r²SCAN+U gives NaAlCrF6 in Imma an average on-site plus induced spin moment μs per Cr of 4 Bohr magnetons. r2SCAN predicts that LaIrPF in P4/nmm, No. 129 has a volume of 17.0 Å3/atom. r2SCAN predicts that HfNbGa in P4/nmm, No. 129 has a N_5d(EF) of Hf in states/(eV·Hf atom) of 0.92, a N_4d(EF) of Nb in states/(eV·Nb atom) of 0.91, a N_4s(EF) of Ga in states/(eV·Ga atom) of 0.014 and a N_4p(EF) of Ga in states/(eV·Ga atom) of 0.22. HSE06+D3 gives Li2WO3(TeO3) in P2_1/c, No. 14 a formation energy of -1.89 eV atom⁻¹. r²SCAN+rVV10 gives K2MgTiS4 in Fddd a calculated density of 2.13 g/cc, an energy above the convex hull of competing phases of 71 meV atom⁻¹ and an atomization energy per atom of 4.16 eV atom⁻¹. r2SCAN gives Y5Ir2Zn in I4/mcm, No. 140 an unscreened plasma energy of the conduction electrons of 2.56 eV, a lowest of the three principal unscreened plasma energies of 2.39 eV, an energy of the lowest plasmon mode of 12.71 eV, a plasmonic figure of merit −ε′/ε″ at 633 nm of 0.29, a solar-weighted absorptance of an optically thick sample of 39 % and a visible light transmission (VLT) through a 10 nm film of 27 %. HSE06 gives Li2CuNpSe4 in P2/m, No. 10 a computed VBM–CBM gap of 0.00 eV. r²SCAN+rVV10 predicts that C11H6O3 in C2/c, No. 15 has a formation energy of -0.21 eV atom⁻¹. PBEsol predicts that Cs4Au2BiP in Amm2, No. 38 (remark: without LO-TO splitting) has a maximum zone-center phonon frequency (no LO-TO splitting) of 308 cm⁻¹. r2SCAN gives Li2AgPaSe4 in P2/m, No. 10 a band gap Eg neglecting spin-orbit coupling (r2SCAN) of 0.35 eV. In the lab, TiIr (phase not stated) shows a band gap of 0 eV (a metal, no gap). optB88-vdW predicts that TiIr in P4/mmm has a computed VBM–CBM gap of 0.00 eV. r²SCAN+rVV10 gives ZrSeS in P3m1, No. 156 a bulk modulus divided by modulus of rigidity of 1.46, a longitudinal sound velocity of 3.85 km s⁻¹, a vt of 2.30 km s⁻¹, an average acoustic velocity of 2.55 km s⁻¹, a Debye temperature θD of 262 K and a lower limit of lattice thermal conductivity of 0.56 W m-1 K-1. r2SCAN predicts that the neutral point defect V_O in nordenskiöldine (CaSn(BO3)2) (O-rich) has an E_f (unrelaxed) of 6.31 eV and a change in net magnetic moment of 0.0 Bohr magnetons. r²SCAN+rVV10 gives Cs3TmY2S6 in C2/m, No. 12 a conduction-band density-of-states effective mass of 1.2 mₑ, a NC (300 K) of 3.2e+19 cm⁻³, a spacing of the two lowest CBs of 0.58 eV, a mh of 1.0 mₑ, a hole DOS effective mass of 1.9 mₑ and a Nv at 300 K of 6.8e+19 cm⁻³. r2SCAN predicts that Ba2NiSi3 in P-62m, No. 189 has a bulk modulus K of 53 GPa. HSE06+BSE gives barium peroxide in Cmcm, No. 63 a lowest direct exciton binding energy of 1.927 eV. As measured, Mg2Si (Fm-3m) has a volume of 21.34 Å³/atom (diffraction). PET-OMAD-S (machine-learned potential) predicts that magnesium silicide in Fm-3m, No. 225 has a volume of 21.1 Å3/atom. r2SCAN gives the (100) face of manganese mononitride in F-43m, No. 216 (outermost layer half a layer of N, subsurface Mn, pattern: 2 of 2 that end so) a surface energy averaged over both terminations of 2.04 J m⁻² and a mean direction-averaged surface stress (tensile positive) of -0.9 N/m. r²SCAN+rVV10 predicts that Y8CN3 in R-3m has a N_4d(EF) of Y in states/(eV·Y atom) of 0.69, a N_2p(EF) of C in states/(eV·C atom) of 0.095 and a N_2p(EF) of N in states/(eV·N atom) of 0.040. optB86b-vdW gives ZrAu3 in P6_3/mmc, No. 194 a density of states within about 0.2 eV of the Fermi energy of 0.675 states/eV per atom. r²SCAN+U gives CoRhAsO6 in P-31c, No. 163 (at 600 K) a wavenumber below which vibrational modes carry 50% of the heat current of 90 cm⁻¹ and a wavenumber below which vibrational modes carry 90% of the heat current of 213 cm⁻¹. r2SCAN gives Sc6Fe2Co in Immm, No. 71 a ρλ product along the least favorable axis of 44.6 ×10⁻¹⁶ Ω m² and a current spin polarization of 17 %. r2SCAN gives SrMgRh in P4/nmm, No. 129 an elastic modulus c11 of 76.5 GPa, an elastic modulus c12 of 27.6 GPa, an elastic modulus c13 of 33.4 GPa, an elastic modulus c33 of 48.3 GPa, an elastic modulus c44 of 29.7 GPa and an elastic modulus c66 of 22.9 GPa. HSE06 predicts that calcium diffusing interstitially in gallium(III) arsenide in F-43m, No. 216 (zinc-blende, charge state +2) has a 3D migration energy barrier Em of 1.52 eV.